Computed values

PBEsol run on FeSi-type cobalt monosilicide, at 4.5 GPa finished: volume per atom = 10.4 Å³/atom
PBEsol run on epsilon-titanium dihydride finished: volume per atom = 7.0 Å³/atom [experiment: volume 7.25 Å³/atom (diffraction)]